Simulation summary

AK13 run on AlBN2 [No. 31], (100) biaxial strain, ε = +2% finished: theoretical electronic band gap = 5.20 eV
DFT-r2SCAN run on CaAu8In3 [R3m] finished: theoretical electronic band gap = 0.00 eV
DFT-r2SCAN run on Ti2RuCu [No. 123] finished: theoretical electronic band gap = 0.00 eV
GW (G₀W₀@HSE06) run on SrScAgS3 [No. 63], at the lattice parameters of SrScAgSe3 finished: theoretical electronic band gap = 3.08 eV
DFT-r2SCAN run on MnZr3N5 [No. 83] finished: theoretical electronic band gap = 0.71 eV
PBEsol with ACBN0's U's run on B1 PbSe, lattice parameters and atomic positions from r2SCAN+rVV10 finished: theoretical electronic band gap = 0.88 eV [experiment: band gap = 0.27 eV (powder, diffuse reflectance)]
DFT-r2SCAN run on Cs5P5Se12 [No. 81] finished: theoretical electronic band gap = 1.81 eV [experiment: optical gap = 2.17 eV (approximate absorption edge)]
DFT-HSE06 run on NaMn2CrF8 [No. 65] finished: theoretical electronic band gap = 3.94 eV
DFT-HSE06 run on huntite-type SmAl3(BO3)4 (remark: 4f levels left out) finished: theoretical electronic band gap = 7.26 eV
DFT-r2SCAN run on Pd2AgSn [No. 225] finished: theoretical electronic band gap = 0.00 eV
DFT-HSE06 run on ordered In0.5Al0.5P [No. 122] finished: theoretical electronic band gap = 2.35 eV [experiment: In0.5Al0.5P (alloy, F-43m): smallest direct gap = 2.61 eV (film, 6e+17 carriers per cm³, p-type cladding layer in laser structure, photoreflectance)]
DFT-HSE06 run on CaCuScTe2S [No. 63] finished: theoretical electronic band gap = 0.98 eV